crystal & space group & case & method & remark & result & measured \\
\hline
LaY2C4S & Immm & - & DFT-r2SCAN & - & volume 17 Å3/atom & - \\
Ca₅Pb₃ & No. 193 & - & DFT-r2SCAN & - & solar-weighted absorptance of a planar surface 54 %; −ε′/ε″ (633 nm) 0.00; optical reflectivity at a wavelength of 633 nm 46 %; T_vis (daylight, 10 nm thick film) 30 %; polarization contrast in reflectance at 633 nm 9 points; plasma frequency anisotropy ω_p,mid/ω_p,max along the principal axes 0.46 & - \\
vacancy-ordered double perovskite cesium hexachlorotellurate & No. 225 & - & DFT-PBEsol & - & volume 32 Å3/atom & volume 31.69 Å³/atom (diffraction) \\
CaF2-type PtGa₂ & - & - & DFT-PBEsol & - & formation energy from the elements -0.6 eV atom⁻¹ & - \\
pyrite-type PtP2 & Pa-3 & - & PET-OMAD-S (machine-learned potential) & - & polycrystalline longitudinal sound velocity 5.727 km/s; shear sound speed (polycrystalline) 3.271 km/s; θ_D^el 435.1 K & - \\
chlorate of potash phase II & No. 160 & - & r2SCAN, static, by perturbation theory & - & powder-averaged static SHG coefficient 0.66 pm/V; maximum co-polarised NLO coefficient d in the static limit 1.25 pm/V & - \\
SnS doped to 10^18.75 cm⁻³ with sodium and grown at 480 °C with the anion chemical potential a fraction 1 of the way from the anion-poor to the anion-rich limit & - & - & r2SCAN & in holes, at the solubility limit & log₁₀(doping limit/cm⁻³) 20.45 & - \\
Al & Fm-3m & +1.5% biaxial strain in the (001) plane & DFT-PBEsol & doubtful: the k-mesh, or the interpolation on it, may be too coarse & intrinsic resistivity at 300 K 3 μΩ cm & unstrained Al (fcc, Fm-3m): resistivity 2.82 μΩ cm (293 K) \\
Ni₃BeSi₄ & No. 166 & - & DFT-r2SCAN & - & mass density 5.22 g cm⁻³; formation energy with respect to competing phases -6 meV atom⁻¹; cohesive energy per atom 4.99 eV atom⁻¹; DOS at the Fermi level 0.17 per eV per atom & - \\
TcSi & No. 221 & - & PBEsol with the coupling to phonons & - & electronic specific heat coefficient γ 5.47 mJ/(mol K²) & - \\
cubic KTO & - & -0.75% biaxial strain parallel to (001) & GW (G0W0@PBE) & - & calculated electronic band gap 3.3 eV & KTaO3 (Pm-3m): band gap 3.5 eV (n-type) \\
B32 LiGa & - & - & DFT-r2SCAN & - & volume 15 Å3/atom & volume 14.54 Å³/atom (diffraction) \\
TlIBr & No. 139 & - & r2SCAN+rVV10 & - & smallest eigenvalue of the plasma frequency tensor 0.14 eV; solar-weighted absorptance of a planar surface 46 %; −ε′/ε″ (633 nm) 1.61; optical reflectivity at a wavelength of 633 nm 63 %; polarization contrast in reflectance at 633 nm 72 points & - \\
Hf₂VCN₂ & No. 156 & - & DFT-PBEsol & - & product of resistivity and electron mean free path in the ab plane 9.704 10⁻¹⁶ Ω m²; ρλ along the c-axis 19.06 10⁻¹⁶ Ω m²; Poisson's ratio (Voigt–Reuss–Hill average) 0.228; polycrystalline longitudinal sound velocity 6.602 km/s; shear sound speed (polycrystalline) 3.920 km/s; θ_D^el 587.0 K & - \\
RbNa₃Li₂Sb₂ & No. 166 & - & r2SCAN+rVV10 & - & volume 27 Å3/atom & - \\
MnGeTe₃ & No. 148 & double counting: fixed, kelvin: 600 & PBEsol+DMFT at 600 K with a fixed double counting, paramagnetic & - & PM-state E_gap (DMFT) 0.0 eV; largest screened local moment along one axis from paramagnetic DMFT 3.9 μB; highest DMFT-calculated instantaneous local moment along the quantization axis 4.03 μB & - \\